Calculations on EuNiIn₄ in Cmcm, #63 with r2SCAN yield a formation energy of -0.43 eV/atom.
With r2SCAN, we obtain for Al2HfO5 in Cmcm (temperature: 300, carriers: holes, doping: 19) a mobility of holes at 300 K by AMSET along the second-best axis of 10 cm²/(V s), a share of polar phonons in the pure crystal's scattering of holes at 300 K of 99 %, a rate at which polar phonons scatter holes in the pure crystal at 300 K of 105.9 per ps, a mobility with 10¹⁹ holes per cm³ at 300 K by AMSET of 15 cm²/(V s), a conductivity with 10¹⁹ holes per cm³ at 300 K by AMSET of 24 S/cm and a peak power factor with holes at 300 K by AMSET along the best axis of 11.6 μW/(cm K²).
With r2SCAN, we obtain for SrAg2RuF8 in P2/m an elastic constant (C11) of 70.5 GPa, an elastic constant (C12) of 42.5 GPa, an elastic constant (C13) of 29.0 GPa, an elastic constant (C22) of 104 GPa, an elastic constant (C23) of 41.5 GPa and an elastic constant (C33) of 73.6 GPa.
Calculations on Ca3Ga3Al2 in Cmcm with r2SCAN yield a volume of 22.6 Å³/atom.
With r²SCAN+U, we obtain for the neutral oxygen vacancy in CaLaFeVO₆ in Pc, #7 (site 2a at 0.06 0.03 0.29, O-rich) a formation energy of 4.18 eV.
With r2SCAN, we obtain for NaCr₃O₆ in Cc, #9 a largest spin moment on one atom of 2.680 μB.
With Meep, on r²SCAN with the gap of HSE06, we obtain for Cu₂MgO₄ in Pbcm, #57 a wire-grid extinction ratio at 365 nm of 36.5 dB and a wire-grid transmittance at 365 nm of 63 %.
With r²SCAN+rVV10, we obtain for Ba₂AuNpS₅ in Cmc2₁, #36 a states at the Fermi level per eV per atom of its element (Ba 5d) of 0.031, a states at the Fermi level per eV per atom of its element (Au 5d) of 0.36, a states at the Fermi level per eV per atom of its element (Np 6d) of 0.038, a states at the Fermi level per eV per atom of its element (Np 5f) of 0.22 and a states at the Fermi level per eV per atom of its element (S 3p) of 0.18.
Calculations on Ba₂MgP₂ in Cmc2₁, #36 (at 300 K) with r²SCAN+rVV10 yield a frequency below which heat is carried in 100 nm grains (50%) of 52 cm-1 and a frequency below which heat is carried in 100 nm grains (90%) of 184 cm-1.
With r²SCAN+rVV10, we obtain for ZnSb₂Te in R3m, #160 a volume of 31.1 Å³/atom.
With r²SCAN+D4, we obtain for TiTaSe₄ in P2/m, #10 a bulk modulus of 37 GPa.
With r²SCAN with HSE06 band edges, we obtain for a VRh₃ contact on CdZnTe₂(001) (remark: this method failed its lab check) an electron barrier of 0.91 eV and a hole barrier of 0.56 eV.
With r2SCAN, we obtain for Y₄Ni₃Zn in Pmm2, #25 (remark: metallic, and in good metals electrons carry most of the heat) a bulk over shear modulus of 3.42, a longitudinal sound speed of 4.18 km/s, a transverse sound speed of 1.92 km/s, a mean sound speed of 2.16 km/s, a Debye temperature of 234 K and a minimum lattice thermal conductivity of 0.59 W/(m K).
With r2SCAN, we obtain for AgNb2F11 in Ibam an energy above hull of 29 meV/atom, a cohesive energy of 4.85 eV/atom and a density of 3.93 g/cm³.
With r2SCAN, we obtain for CdInGaSiO₆ in R3, #146 a volume of 10.7 Å³/atom.
Calculations on Zn₂FeWO₆ in P2₁/c, #14 with r²SCAN+U yield a Neel temperature of 16 K, a mean field temperature of 20 K, a Curie Weiss temperature of -21 K, a magnon bandwidth of 2.9 meV, a fastest magnon speed of 1.8 km/s and a slowest magnon speed of 1.3 km/s.
Calculations on MgZn₅S₄Te₂ in Cm, #8 with PBEsol yield a volume of 22.5 Å³/atom.
With r2SCAN, we obtain for Au₂ZrGeNbAsO₁₀ in P2₁, #4 (no spin) a density of 7.57 g/cm³ and a cohesive energy of 5.23 eV/atom.
With a hybrid's calculation of manganese's light (HSE06 ΔSCF on r²SCAN+U's structure, scaled to measurement), we obtain for CaCdZn₂F₈ in I-4, #82 an energy of Mn²⁺'s emission of 2.21 eV.
Calculations on cotunnite-type SnCl2 in Pnma with HSE06 yield a theoretical band gap of 3.47 eV. In experiments on it, the band gap is 3.9 eV.
Calculations on BaZnGe in P6₃/mmc, #194 with r2SCAN yield a volume of 27.6 Å³/atom. Experimentally, it has a volume of 27.68 Å³/atom (diffraction).
Calculations on Ag₂TeS in Cmc2₁, #36 with PET-OMAD-S (machine-learned potential) yield a lowest optical phonon at the zone centre (negative if imaginary) of 30.84 cm⁻¹.
Calculations on La2Pt4AuGa3 in P-4m2 with r2SCAN yield a mean Bader charge (La) of 1.68 e, a mean Bader charge (Pt) of -1.06 e, a mean Bader charge (Au) of -0.54 e and a mean Bader charge (Ga) of 0.47 e.
With r2SCAN, we obtain for LaMg₂PtSn in I4mm, #107 a reflectance (450 nm) of 54 %, a reflectance (550 nm) of 54 %, a reflectance (633 nm) of 62 % and a reflectance (650 nm) of 63 %.